First-principles data

formula & symmetry & system & method & remark & result & experimental value \\
\hline
CaCu$_4$Zn & F$\bar{4}$3m, No. 216 & - & r2SCAN meta-GGA & - & calculated electronic band gap 0.00 eV & - \\
tantalum disulfide (TaS$_2$) & R$\bar{3}$m, No. 166 & (0001) slab, terminated by S over Ta, S and S & r2SCAN+rVV10 & - & work function φ 5.19 eV & TaS2 (P63/mmc): work function = 5.6 eV \\
Na2LaBiS4 & P2/m & - & r2SCAN+rVV10 shifted to the HSE06 gap & - & long-wavelength index of refraction 2.55; electronic dielectric constant 6.48; n at 589 nm 2.75; birefringence in the long-wavelength limit 0.185; birefringence at 589 nm 0.251; photon energy at which the direct absorption coefficient reaches 1 μm⁻¹ 2.97 eV & - \\
Cl$_2$INNi$_3$ & Pm, No. 6 & - & r2SCAN meta-GGA & doubtful & average distance from the Ni site to the atoms in its nearest-neighbour shell 1.812 Å & - \\
CoO$_9$Se$_3$Sr$_2$ & P$\bar{1}$, No. 2 & - & r2SCAN+U & - & elastic modulus c$_{44}$ 27.7 GPa; elastic modulus c$_{55}$ 31.9 GPa; elastic modulus c$_{66}$ 25.5 GPa; elastic modulus c$_{14}$ 1.6 GPa; elastic modulus c$_{15}$ -1.5 GPa; elastic modulus c$_{16}$ -0.6 GPa & - \\
non-crystalline As$_{50}$Te$_{30}$Sb$_{12}$Sn$_8$ & - & - & r2SCAN+rVV10 & a learned potential made the glass & harmonic heat capacity at 500 K 0.247 J/g·K; harmonic heat capacity at 600 K 0.248 J/g·K & - \\
AsC$_2$SeV$_4$ & P$\bar{6}$m2, No. 187 & - & HSE12s+SOC & - & calculated electronic band gap 0.00 eV & - \\
ZrNbC & P-3m1 & 2 + 2 superlattice & PBEsol+DMFT & - & largest long-lived d-shell local moment in the paramagnetic state 0.067 μ_B; max. d-shell μ$_{inst}$ 1.676 μ_B; quasiparticle mass enhancement 1.031 & - \\
CoF$_6$In & R$\bar{3}$, No. 148 & - & DFT (PBEsol) & - & N(E) within ~0.2 eV of E$_F$ 0.770 states/eV per atom; electron spin polarization in an energy window around E$_F$ -100 %; shear modulus (VRH average) 26.33 GPa; Hill-averaged Young's modulus 57.80 GPa; C11 50.33 GPa; C12 -10.41 GPa & - \\
Ag2O3 & Fdd2 & Co on Ag's site & r2SCAN with HSE06 band edges & further charges may be stable & 0–0 transition energy for hole capture starting from charge state 0 0.98 eV; Franck–Condon relaxation energy on hole trapping by the 0 charge state 0.10 eV; E$_{em}$ (radiative h⁺ capture, initial charge 0) 0.89 eV; emission linewidth at 300 K for hole capture by the 0 charge state 0.17 eV & - \\
Bi$_2$GaLa & P6/mmm, No. 191 & neutral vacancy on the gallium sublattice, Ga-rich regime & r2SCAN+rVV10 & - & formation energy without structural relaxation 1.21 eV & - \\
Cs2PdO2 & Immm & - & MACE-MPA-0 (machine-learned potential) & - & volume 21.9 Å^3/atom & - \\
ordered Mg$_{0.5}$Cd$_{0.5}$Te & I$\bar{4}$2d, No. 122 & fluorine-for-tellurium substitution, Δμ at the growth limit of lowest defect ΔH$_f$ & r2SCAN+rVV10 with HSE06 band edges & - & defect formation energy at mid-gap 1.66 eV & - \\
tetragonal FeTaMoO$_6$ & P4$_2$nm, No. 102 & - & r2SCAN+U and HSE06 & - & position of the strongest infrared absorption band 504 cm-1; infrared intensity I$_{IR}$ of the strongest IR-active phonon 5010 km/mol; total IR intensity 16012 km/mol; largest ω$_{LO}$ among the polar modes 851 cm-1 & - \\
B$_{10}$Ca$_2$Rh & Pbam, No. 55 & - & r2SCAN meta-GGA & - & volume-normalized absorption cross section of a small nanosphere in water (400–700 nm) 16 μm²/μm³; volume-normalized absorption cross section of a small nanosphere in water (700–1350 nm) 8.9 μm²/μm³ & - \\
AcTe$_2$Tl & R$\bar{3}$m, No. 166 & - & HSE06 hybrid DFT & - & calculated minimum direct band gap 2.25 eV; bandgap calculated with spin–orbit coupling (SOC) 1.60 eV; calculated direct gap E$_g$,dir with spin-orbit coupling included 1.97 eV & - \\